Q: What does PBEsol give for rhombohedral Sc2CoCrO6 in R-3?
A: The shear modulus (Hill average) is 86.21 GPa, the Young's modulus (Hill average) is 221.8 GPa, the elastic constant C11 is 366.3 GPa, the elastic constant C12 is 167.1 GPa, the elastic constant C13 is 108.2 GPa and the elastic constant C33 is 184.2 GPa.

Task: estimate the PBEsol result for tetragonal ordered In0.4Ga0.6As0.8P0.2 in I-4m2.
Answer: shear modulus (Hill average) 36.20 GPa, Young's modulus (Hill average) 91.56 GPa, elastic constant C11 119.5 GPa, elastic constant C12 25.76 GPa and elastic constant C13 48.41 GPa

Q: What does PBEsol give for tetragonal Au5NiAs in P4/mmm (remark: doubtful)?
A: The shear modulus (Hill average) is 25.82 GPa, the Young's modulus (Hill average) is 72.96 GPa, the Poisson's ratio (Hill average) is 0.413, the longitudinal speed of sound in a polycrystal is 3.361 km/s, the transverse speed of sound in a polycrystal is 1.296 km/s and the elastic Debye temperature is 169.3 K.

Task: estimate the PET-OMAD-S (machine-learned potential) result for orthorhombic MgSeO4 in Pmn21.
Answer: shear modulus (Hill average) 38.95 GPa, Young's modulus (Hill average) 98.60 GPa, energy relative to the Cmcm structure 39.78 meV/atom, Poisson's ratio (Hill average) 0.266, longitudinal speed of sound in a polycrystal 5.589 km/s and transverse speed of sound in a polycrystal 3.157 km/s

Q: What does PET-MAD-S 1.6+D3(BJ) (machine-learned potential) give for rhombohedral Rb2K2HgP2 in R-3m?
A: The shear modulus (Hill average) is 7.22 GPa, the Young's modulus (Hill average) is 19.15 GPa, the elastic constant C11 is 29.94 GPa, the elastic constant C12 is 13.06 GPa, the elastic constant C13 is 9.85 GPa and the elastic constant C33 is 40.82 GPa.

Task: estimate the PET-MAD-S 1.6 (machine-learned potential) result for tetragonal Ta3W4 in I4/mmm.
Answer: shear modulus (Hill average) 88.96 GPa, Young's modulus (Hill average) 230.7 GPa, elastic constant C11 306.8 GPa, elastic constant C12 129.6 GPa, elastic constant C13 139.7 GPa and elastic constant C33 271.8 GPa

Q: What does LDA give for tetragonal CaPbCl4 in P4/mmm?
A: The shear modulus (Hill average) is 15.10 GPa, the Young's modulus (Hill average) is 41.17 GPa, the elastic constant C11 is 68.98 GPa, the elastic constant C12 is 50.45 GPa and the elastic constant C13 is 29.40 GPa.

Q: What does PET-MAD-S 1.6 (machine-learned potential) give for tetragonal AgGa3As2Se2 in P-4m2?
A: The shear modulus (Hill average) is 27.16 GPa, the Young's modulus (Hill average) is 70.45 GPa, the elastic constant C11 is 102.8 GPa, the elastic constant C12 is 23.18 GPa, the elastic constant C13 is 44.65 GPa and the elastic constant C33 is 89.81 GPa.

Task: estimate the vdW-DF-cx result for rhombohedral HgAlSbSe in R3m.
Answer: shear modulus (Hill average) 20.44 GPa, Young's modulus (Hill average) 54.20 GPa, elastic constant C11 79.83 GPa, elastic constant C12 36.17 GPa, elastic constant C13 34.91 GPa and elastic constant C33 96.33 GPa

Q: What does PBEsol give for rhombohedral NaLaTl2I6 in R3?
A: The shear modulus (Hill average) is 3.32 GPa, the Young's modulus (Hill average) is 9.23 GPa, the elastic constant C11 is 20.00 GPa and the elastic constant C12 is 14.75 GPa.

Q: What does r2SCAN give for hexagonal GaP?
A: The shear modulus (Hill average) is 58.13 GPa, the Young's modulus (Hill average) is 143.1 GPa, the elastic constant C11 is 173.8 GPa, the elastic constant C12 is 54.94 GPa, the elastic constant C13 is 34.51 GPa and the elastic constant C33 is 202.4 GPa.
As measured, GaP (F-43m) has a shear modulus of 55.3 GPa (isotropic average of measured elastic constants) and a Young's modulus of 139 GPa (polycrystal, 298 K).

Q: What does SevenNet-l3i5 (machine-learned potential) give for InGa6Sb3As4 in R3m?
A: The shear modulus (Hill average) is 21.38 GPa, the Young's modulus (Hill average) is 55.46 GPa, the elastic constant C11 is 75.65 GPa, the elastic constant C12 is 30.50 GPa, the elastic constant C13 is 28.81 GPa and the elastic constant C33 is 82.38 GPa.

Q: What does MACE-MPA-0 (machine-learned potential) give for trigonal Tl2LiCrH6 in P-3m1?
A: The shear modulus (Hill average) is 4.41 GPa, the Young's modulus (Hill average) is 10.62 GPa, the elastic constant C11 is 21.62 GPa, the elastic constant C12 is 7.87 GPa, the elastic constant C13 is -9.57 GPa and the elastic constant C33 is 33.55 GPa.

Task: estimate the PBEsol result for RaFAt in P4/nmm.
Answer: shear modulus (Hill average) 14.31 GPa, Young's modulus (Hill average) 36.92 GPa, elastic constant C11 52.74 GPa, elastic constant C12 22.67 GPa and elastic constant C13 24.00 GPa

Task: estimate the PET-OMAD-S (machine-learned potential) result for trigonal YSc3C2S2 in P3m1.
Answer: shear modulus (Hill average) 86.30 GPa, Young's modulus (Hill average) 208.1 GPa, elastic constant C11 222.5 GPa, elastic constant C12 58.32 GPa, elastic constant C13 65.08 GPa and elastic constant C33 240.6 GPa

Task: estimate the SevenNet-0 (machine-learned potential) result for tetragonal Sc4TaTiCo6 in I4/mmm.
Answer: shear modulus (Hill average) 29.40 GPa, Young's modulus (Hill average) 82.36 GPa, elastic constant C11 178.7 GPa, elastic constant C12 112.8 GPa, elastic constant C13 118.6 GPa and elastic constant C33 189.0 GPa

Task: estimate the PET-OMat-S (machine-learned potential) result for rhombohedral La2IrTe in R-3m.
Answer: shear modulus (Hill average) 25.46 GPa, Young's modulus (Hill average) 67.00 GPa, elastic constant C11 91.46 GPa, elastic constant C12 37.62 GPa, elastic constant C13 47.91 GPa and elastic constant C33 98.47 GPa

Q: What does r2SCAN give for K2PdSe2 in Cmc21?
A: The shear modulus (Hill average) is 11.92 GPa, the Young's modulus (Hill average) is 31.67 GPa, the Poisson's ratio (Hill average) is 0.328, the longitudinal speed of sound in a polycrystal is 3.384 km/s, the transverse speed of sound in a polycrystal is 1.711 km/s and the elastic Debye temperature is 188.2 K.

Q: What does MACE-MPA-0 (machine-learned potential) give for hexagonal BaCu2 in P6/mmm?
A: The shear modulus (Hill average) is 18.62 GPa, the Young's modulus (Hill average) is 47.64 GPa, the elastic constant C11 is 66.08 GPa, the elastic constant C12 is 30.20 GPa, the elastic constant C13 is 23.00 GPa and the elastic constant C33 is 46.48 GPa.

Q: What does PET-MAD-S 1.6 (machine-learned potential) give for cubic ordered Zn0.75Cd0.25O in P-43m?
A: The shear modulus (Hill average) is 31.29 GPa, the Young's modulus (Hill average) is 87.20 GPa, the highest zone-centre vibration of the computed cell is 519.6 cm⁻¹, the energy of mixing from ZnO and CdO in the F-43m structure is 19.83 meV/atom, the Poisson's ratio (Hill average) is 0.394 and the longitudinal speed of sound in a polycrystal is 5.426 km/s.

Q: What does PET-OMat-S+D3(BJ) (machine-learned potential) give for Rb2PdS2 in Immm?
A: The shear modulus (Hill average) is 18.86 GPa, the Young's modulus (Hill average) is 48.15 GPa, the Poisson's ratio (Hill average) is 0.277, the longitudinal speed of sound in a polycrystal is 3.725 km/s, the transverse speed of sound in a polycrystal is 2.070 km/s and the elastic Debye temperature is 232.4 K.

Task: estimate the PET-MAD-S 1.6 (machine-learned potential) result for orthorhombic MgLi2SiS4 in Aem2.
Answer: shear modulus (Hill average) 16.38 GPa, Young's modulus (Hill average) 42.65 GPa, highest zone-centre vibration of the computed cell 607.6 cm⁻¹, energy relative to the I-42m order 149.5 meV/atom, Poisson's ratio (Hill average) 0.301 and longitudinal speed of sound in a polycrystal 5.416 km/s

Task: estimate the PET-MAD-S 1.6 (machine-learned potential) result for MgLaPd2 in R-3m.
Answer: shear modulus (Hill average) 25.89 GPa, Young's modulus (Hill average) 68.13 GPa, elastic constant C11 102.0 GPa, elastic constant C12 44.84 GPa, elastic constant C13 42.77 GPa and elastic constant C33 90.73 GPa

Task: estimate the SevenNet-l3i5 (machine-learned potential) result for NiMo5 in Cmmm.
Answer: shear modulus (Hill average) 40.11 GPa, Young's modulus (Hill average) 113.7 GPa, Poisson's ratio (Hill average) 0.417, longitudinal speed of sound in a polycrystal 5.369 km/s, transverse speed of sound in a polycrystal 2.023 km/s and elastic Debye temperature 275.9 K